Computed values

[r2SCAN] Y5Hf3N8 [R-3m]: formation energy from the elements = -1.97 eV/atom
[MS-PBEl] Cr3C [Pnma] (remark: doubtful: it includes the strain energy of another functional's geometry): formation energy from the elements = 0.08 eV/atom
[r²SCAN+rVV10] Ag2CdSnTe4 [I-42m]: occupation n_4d per Ag atom = 9.9, DOS-weighted average of E − E_VBM over occupied Ag 4d states = -4.00 eV, occupation n_4d per Cd atom = 10, DOS-weighted average of E − E_VBM over occupied Cd 4d states = -8.84 eV, occupation n_5s per Sn atom = 1.4, DOS-weighted average of E − E_VBM over occupied Sn 5s states = -8.30 eV
[a hybrid's calculation of manganese's light (HSE06 ΔSCF on r²SCAN+U's structure, scaled to measurement)] MgCdSe2 [I-42d]: Mn²⁺ emission energy = 2.197 eV